HSE run on Mg2CdAs2 (Ibca, #73) finished: calculated smallest valence-to-conduction band separation at the same k-point = 1.42 eV
HSE06 + spin-orbit coupling run on junction between ZnO and MgxZn1−xO (x = 0.125) on Mg0.125Zn0.875O(0001) finished: barrier height for electrons going from the first layer to the second layer = 0.169 eV, calculated band gap of the first layer = 2.47 eV, calculated band gap of the second layer = 2.74 eV
HSE run on Mg4ZrN4 (P-1, #2) finished: calculated smallest valence-to-conduction band separation at the same k-point = 2.54 eV, calculated Eg (with SOC) = 2.41 eV
r²SCAN run on Ti2MnFe3 (P63/mmc) finished: Mn quadrupolar coupling constant CQ (absolute value) = 39.3 MHz, highest NQR transition frequency for Mn = 11.8 MHz, electric field gradient Vzz at Fe = -5.92 ×10²¹ V/m², EFG asymmetry parameter η at the Fe site = 0.23
r²SCAN run on Ni3Ag5 (Cmmm) finished: ρ = 10.1 g/cm^3
r2SCAN+rVV10 run on K6AuCl5 (C2/m, #12) finished: electron DOS effective mass = 2.3 m_0, conduction band effective density of states Nc at 300 K = 8.6e+19 cm⁻³, CB1–CB2 separation = 0.23 eV, effective mass of a hole (m*h) = 13 m_0, hole DOS mass mdh = 16 m_0, effective density of states at the valence band edge at 300 K = 1.6e+21 cm⁻³
r2SCAN+rVV10 run on GeS(100) on a Tl2PtCl6(100) substrate finished: interface separation energy = 0.222 J/m2, closest atomic contact across the interface = 3.11 angstrom, interface dipole potential = -0.228 eV
r²SCAN run on BaYSi4 (Pbam, #55) finished: ρλ along the worst axis = 39.7 ×10⁻¹⁶ Ω m²
r2SCAN+U+rVV10 run on Mn3O2(TeO3)2 (C2/m, #12) finished: calculated band gap Eg = 0.6 eV
r2SCAN+rVV10 run on GaRhSe3 (Pnma, #62) finished: hole effective mass along [010] = 1.1 m_0, hole effective mass along the a axis = 1.9 m_0, m*h,∥c = 3.0 m_0
r2SCAN with HSE06 band edges run on hexagonal Ga2S3 (P61, #169), sulfur self-interstitial (S_i), in the growth regime where the defect forms most readily finished: defect formation enthalpy with the Fermi energy at midgap = 1.73 eV
HSE06+BSE run on Li2TiO3 (Imm2, #44) finished: lowest direct exciton binding energy = 0.581 eV, optical gap (lowest bright exciton) = 3.681 eV, index of refraction n at a wavelength of 589 nm accounting for electron-hole attraction = 2.342
r²SCAN run on Sc2In (P-62m, #189) finished: interband contribution to ε2 at 0.5 eV = 33, interband contribution to ε2 at 0.75 eV = 18, interband contribution to ε2 at 1 eV = 22, interband contribution to ε2 at 1.25 eV = 24, interband contribution to ε2 at 1.5 eV = 26, interband contribution to ε2 at 2 eV = 14
r²SCAN run on BaAg4Al (P-6m2) finished: modulus of elasticity in shear = 20 GPa, Young modulus = 55 GPa
HISS+SOC run on ordered InAs0.5Sb0.5 (Pmn21, #31) finished: calculated lowest direct bandgap = 0.171 eV [lab value: InAs0.5Sb0.5 (alloy, zinc blende, F-43m): band gap = 0.11 eV (film, 5 K, magneto-infrared transmission)]
r²SCAN run on Ca2MgIr3 (P63/mmc) finished: logarithmic derivative of the magnetic moment with respect to volume = 6.22, bulk modulus under hydrostatic loading = 123 GPa
rVV10 run on PdPtSn2S8 (P-1, #2), +3.6% biaxial strain in (100), no Poisson relaxation finished: min. optical phonon freq. at Γ (imag. as negative) = 68.14 cm-1
r2SCAN with HSE06 band edges run on Ba4Hf3O10 (I4/mmm, #139), lanthanum replacing barium (LaBa), Wyck. 4e, frac. coords [0, 0, 0.3] (remark: further charges may be stable) finished: number of unpaired electrons (q = +1) = 0.00, number of unpaired electrons (q = 0) = 1
PET-OMAD-S (machine-learned potential) run on Nb8Pb (I4/mmm, #139) finished: elastic constant C44 = 35.96 GPa, ν_VRH = 0.395, vL (polycrystal) = 4.399 km/s, polycrystalline shear wave velocity = 1.833 km/s, Debye temperature from elastic wave velocities = 234.3 K
r2SCAN+rVV10 run on In(O2)F4 (C2/m) finished: V/N = 12 Å³/atom
HSE run on RbHf2N3 (I4/mmm, #139) finished: calculated smallest valence-to-conduction band separation at the same k-point = 2.39 eV, calculated Eg (with SOC) = 2.28 eV
r²SCAN run on La2RhZnIn (P21/m, #11) finished: Drude plasma frequency = 2.76 eV, rms electron group velocity at EF = 4.07 ×10⁵ m/s, interconnect figure of merit ρλ = 27.9 ×10⁻¹⁶ Ω m², plasma frequency along the direction where it is lowest = 2.37 eV, largest intraband plasma frequency = 3.24 eV, ρ × λ (best axis) = 21.5 ×10⁻¹⁶ Ω m²
r²SCAN run on ScMgNiZn (F-43m, #216) finished: average Bader volume of Sc = 11.4 Å3, average Bader volume of Mg = 5.8 Å3, average Bader volume of Ni = 23.8 Å3, average Bader volume of Zn = 23.1 Å3
TASK run on Mn2Ga (I4/mmm, #139) finished: DOS near EF (about ±0.4 eV) = 0.876 states/eV per atom